We ran SevenNet-0 (machine-learned potential) on zinc-blende ZnSe (biaxially strained by -1% in the (111) plane) and found that its E$_{strain}$ is 1.673 meV/atom and its mean in-plane normal stress in the tension-positive convention is -1.145 GPa.

We ran r2SCAN, with a core hole on Li$_2$CuTaO$_4$ in C2/c (element: O) and found that its average O 1s binding energy (core-hole method) is 529.96 eV and its range of O 1s core-level binding energies across sites is 0.40 eV.

When CoFe$_3$Al$_2$O$_8$ in Imm2 (start: HSE06) is calculated with G0W0 from HSE06, the G₀W₀(HSE06) fundamental gap is 1.96 eV, the smallest same-spin direct gap from G0W0 on top of HSE06 is 3.82 eV, the splitting between majority- and minority-spin conduction band edges in HSE06-based G0W0 is 1.73 eV and the valence band edge spin splitting (HSE06+G0W0) is 1.86 eV.

We ran r2SCAN on Co$_3$Be$_4$P in R$\bar{3}$m (remark: the magnetic order is undecided) and found that its net spin moment is 0.00 μB/atom.

When Zn$_2$BeO$_3$ in Cmc2$_1$ is calculated with r2SCAN, the conduction-band effective mass is 0.33 m₀.

We ran r2SCAN+rVV10 on LuYBr3 in C2/m and found that its net spin moment is 0.00 μB/atom.

When mixed-valence perovskite CsAuI$_3$ is calculated with r2SCAN, the theoretical density is 5.51 g/cm^3, the E$_{hull}$ (compound itself excluded from the hull) is -48 meV/atom and the E$_{coh}$ is 2.42 eV atom⁻¹.

We ran PBEsol on zinc-blende InP and found that its Voigt–Reuss–Hill shear modulus is 32.28 GPa, its VRH-averaged elastic modulus E is 83.45 GPa, its C11 is 94.86 GPa, its C12 is 53.16 GPa and its C44 is 43.28 GPa. Measurements on it find a shear modulus of 36.5 GPa (zincblende, isotropic polycrystal average), a Young's modulus of 89 GPa, a C11 of 102.2 GPa (zinc blende, 300 K), a C12 of 57.6 GPa (cubic ZnS structure) and a C44 of 46 GPa.

When ScBiAl$_2$O$_6$ in P4/mmm is calculated with MACE-MPA-0 (machine-learned potential), the lowest zone-centre optic mode frequency (negative when imaginary) is -287.2 cm^-1.

We ran r2SCAN on BaFeO2F in P4/mmm and found that its net spin moment is 0.00 μB/atom.

We ran rev-vdW-DF2 on Cs2AgInCl6 double perovskite in Fm-3m and found that its net spin moment is 0.00 μB/atom.

When Ti2MnH6 in Fm-3m is calculated with r2SCAN, the max. atomic moment is 0.81 Bohr magnetons, the saturation magnetization is 0.53 T, the magnitude of the spin polarisation P at the Fermi energy is 71 % and the E(lowest non-FM order) − E(FM) is 48 meV per magnetic atom.

When Pb$_2$(I$_2$)(CO$_3$)$_2$ in P2$_1$/c is calculated with HSE06, the theoretical band gap E$_g$ is 1.51 eV.

When the NC–Si–O–Si–Cl surface dimer under +2% strain is calculated with PBE, the ΔE(strain + steric) is 0.42 eV per dimer and the ionisation energy is 7.11 eV.

When AlCl₃ in #12 is calculated with PBE+D3(BJ), the static dielectric constant ε$_0$ is 5.5.

We ran SevenNet-0+D3(BJ) (machine-learned potential) on Cd3In2GeO8 in Cm and found that its average volume per atom is 13.9 Å3/atom.

We ran PBEsol0 on gamma-CuI in F$\bar{4}$3m and found that its theoretical E$_g$ (direct) is 2.748 eV. Measurements on it find a band gap of 2.95 eV (sphalerite, 298 K, direct).

When DySI in Pmmn is calculated with HSE06 (remark: 4f levels left out), the theoretical band gap E$_g$ is 3.55 eV.

We ran r2SCAN on WSiC$_2$ in P6$_3$mc and found that its enthalpy of formation is 0.24 eV atom⁻¹.

We ran r2SCAN on NbSiSb in P4/nmm and found that its theoretical density is 7.35 g/cm^3, its E$_{coh}$ is 5.01 eV atom⁻¹ and its DOS at the Fermi level is 0.157 per eV per atom.

We ran PBEsol on hcp Sc (6 GPa) and found that its average volume per atom is 21.6 Å3/atom. In the lab, Sc (P63/mmc) at ambient pressure shows a volume of 25.00 Å³/atom (diffraction).

When PbThF8 in Pc is calculated with HSE06, the theoretical smallest valence-to-conduction band separation at the same k-point is 4.42 eV.

We ran PBEsol on CdIn in Fd$\bar{3}$m and found that its theoretical density is 7.917 g/cm^3, its mean distance to the closest neighbouring atom is 3.140 Å, its lattice constant a is 7.251 Å and its mean bond length between the Cd site and its 8 nearest neighbours is 3.140 Å.

We ran PBEsol on YAlN$_2$ in P3m1 and found that its lowest zone-centre optic mode frequency (negative when imaginary) is 169.9 cm^-1, its average high-frequency dielectric constant is 6.223, its n$_{avg}$ (long-wavelength limit, mean over directions) is 2.495 and its refractive index difference n$_e$ − n$_o$ is -0.138.